formula & symmetry & case & theory & bulk elastic modulus [GPa] & experiment \\
\hline
orthorhombic perovskite SmRhO3 & - & - & r2SCAN & 205 & - \\
K2O & #136 & - & N12 & 23 & - \\
ScAlSe3 & Pnma & - & r2SCAN+rVV10 & 35 & - \\
Ti3C2O & #12 & - & PBEsol & 253 & - \\
alpha2-Au3Zn & - & - & r2SCAN & 145 & - \\
Ca2Pt7GaSi3 & #119 & - & r2SCAN & 155 & - \\
GdFe3(BO3)4 & #155 & - & AM05, Reuss's bound, as under hydrostatic pressure & 156 & - \\
Sr2Ga3Ge & #69 & - & r2SCAN & 51 & - \\
NaMgHf3N5 & #8 & - & r2SCAN & 189 & - \\
ordered In0.5Ga0.5Cl3 & #5 & using the InAlCl6 cell parameters & HSE06+D3 & 16 & - \\
LaAgO2 & #166 & - & r2SCAN & 99 & - \\
Mg6Cd2O & #225 & - & r2SCAN+rVV10 & 57 & - \\
MnSnTeO6 & #163 & - & r2SCAN+U & 127 & - \\
CdSbS2Cl & #62 & - & r2SCAN & 36 & - \\
MoPt2Si3 & #26 & - & r2SCAN & 208 & - \\
HfPtGe2 & #129 & - & PET-OMat-S (machine-learned potential) & 127 & - \\
NaAlGeO4 & #33 & - & r2SCAN & 51 & - \\
ZnCr5N4 & #63 & - & r2SCAN & 189 & - \\
Rh2TaAl & #123 & - & r2SCAN & 237 & - \\
PtGe2 & #225 & - & MACE-MPA-0 (machine-learned potential) & 119 & - \\
AgAuIn & #107 & - & r2SCAN & 90 & - \\
BaTe2O4F2·H2O & C2/c & - & r2SCAN+rVV10 & 37 & - \\
MgWO4 & #65 & - & r2SCAN & 155 & MgWO4 (P2/c): bulk modulus = 144 GPa (single crystal, high-pressure single-crystal diffraction of Macavei and Schulz) \\
Na2WTe4O12 & #15 & - & r2SCAN & 39 & - \\
CaMo3F20 & #2 & - & r2SCAN+U+rVV10 & 13 & - \\
Ba2Ag4Zn3In & #115 & - & r2SCAN & 51 & - \\
Pt4SeS3 & P-4m2 & - & r2SCAN & 137 & - \\
Zr3Fe8Ga & P3m1 & - & r2SCAN & 137 & - \\
AgMgSn & #107 & - & PET-MAD-S 1.6 (machine-learned potential) & 57 & - \\
RhPdP & #62 & - & r2SCAN & 189 & - \\
GdVO4 & #141 & - & rev-vdW-DF2 & 127 & bulk modulus = 114.6 GPa (powder, ultrasonic measurements) \\
CoGa & C2/m & - & r2SCAN & 156 & - \\